| formula | space group | case | functional | result | experiment |
|---|---|---|---|---|---|
| Mg3TeO6 | No. 148 | - | PET-OMAD, quasi-harmonic to first order, at constant pressure (on a structure that the potential relaxed and DFT didn't) | Cp at 300 K (MLIP) 190 J/(mol K) | - |
| rubidium platinum telluride (RbPt2Te3) | No. 166 | element: Rb | a learned potential, harmonic, at constant volume, on a structure that the potential relaxed and DFT didn't | harmonic phonon heat capacity at 298 K calculated with a machine-learned potential 144.6 J/(mol K) | - |
| Zr3NiO | Cmcm | - | PBEsol, quasi-harmonic to first order, at constant pressure | Cp at 300 K (PBEsol) 117.0 J/(mol K) | - |
| intermetallic La2Lu3Pd2Ag2 | No. 139 | element: La | r²SCAN, harmonic, at constant volume | harmonic vibrational heat capacity at 298 K calculated with r2SCAN 221.4 J/(mol K) | - |
| LiBF4 | No. 88 | - | a learned potential, harmonic, at constant volume, on a structure that the potential relaxed and DFT didn't | harmonic phonon heat capacity at 298 K calculated with a machine-learned potential 100.8 J/(mol K) | - |
| cubic Na2S | - | - | DFT-PBEsol | average linear CTE at 300 K 25.32 10⁻⁶/K; overall Grueneisen parameter (T = 300 K) 1.323; isobaric heat capacity at 300 K 72.63 J/(mol K); entropy at 298.15 K 95.61 J/(mol K) | heat capacity = 79.45 J/(mol K) (298 K), standard entropy = 23.4 cal/(mol K) (298 K) |
| HfOs | Pm-3m | - | DFT-PBEsol | average linear CTE at 300 K 5.547 10⁻⁶/K; overall Grueneisen parameter (T = 300 K) 1.710; isobaric heat capacity at 300 K 48.44 J/(mol K); entropy at 298.15 K 70.40 J/(mol K) | - |
| ThZrF8 | P-4 | temperature: 300 | PET-MAD, anharmonic (SCPH), at 300 K, on a structure that the potential relaxed and DFT didn't | mean atomic volume at 300 K by SCPH with a machine-learned force field (MLFF) 12.67 Å3/atom; SCPH vibrational entropy S_vib at 300 K (MLIP) 239 J/(mol K) | - |
| MgZn3S4 | P-43m | - | PET-OMAD-S (machine-learned potential) | average linear CTE at 300 K 5.896 10⁻⁶/K; overall Grueneisen parameter (T = 300 K) 0.671; isobaric heat capacity at 300 K 179.60 J/(mol K); entropy at 298.15 K 230.16 J/(mol K) | - |
| antifluorite Li2O | - | at 10 GPa | DFT-PBEsol | min. optical phonon freq. at Γ (imag. as negative) 535.7 1/cm; average linear CTE at 300 K 11.89 10⁻⁶/K; overall Grueneisen parameter (T = 300 K) 1.197; isobaric heat capacity at 300 K 48.42 J/(mol K); entropy at 298.15 K 30.21 J/(mol K) | Li2O (Fm-3m) at ambient pressure: linear thermal expansion coefficient = 33.6 10⁻⁶/K (300 to 1280 K, mean linear coefficient), heat capacity = 54.1 J/(mol K) (298 K), standard entropy = 37.6 J/(mol K) (298 K) |
| Na2SrHgSb2 | Pmc21 | element: Hg | PBEsol, harmonic, at constant volume | constant-volume heat capacity at 298 K (PBEsol, harmonic approximation) 146.4 J/(mol K) | - |
| lithium silver iodide (Li4AgI5) | No. 82 | - | a learned potential, harmonic, on a structure that the potential relaxed and DFT didn't | ω_upper/ω_lower of the lowest phonon gap (MLIP, 1 if none) 1.14; vibrational zero-point energy calculated with a machine learning force field 28.6 meV atom⁻¹; vibrational entropy at 298 K from a machine-learning potential 429 J/(mol K) | - |
| intermetallic TaMo | No. 221 | - | PET-OMAD-S (machine-learned potential) | average linear CTE at 300 K 7.035 10⁻⁶/K; overall Grueneisen parameter (T = 300 K) 1.881; isobaric heat capacity at 300 K 47.92 J/(mol K); entropy at 298.15 K 67.38 J/(mol K) | - |
| rhodium telluride (Rh2Te3) | No. 167 | - | PBEsol, quasi-harmonic to first order, at constant pressure | Cp at 300 K (PBEsol) 122.0 J/(mol K) | - |
| spinel Ga2ZnO4 | No. 227 | temperature: 300 | self-consistent phonons (a learned potential corrected by r²SCAN, on DFT's structure as the potential relaxed it when warm) | SCPH phonon entropy Sph(300 K) from an ML potential with an r²SCAN correction 119.7 J/(mol K); temperature above which the structure is dynamically stable by SCPH with a machine-learning potential corrected to r2SCAN 0.0 K | - |
| titanium vanadium hydride (TiVH) | No. 129 | double counting: fixed, kelvin: 600 | PBEsol+DMFT at 600 K with a fixed double counting | minimum of the magnetic-ion character at the VBM and at the CBM (DMFT, 0 if gapless or if the gap is set by a wide band) 0.0 %; electronic heat capacity coefficient by DMFT 9.3 mJ/(mol K²) | - |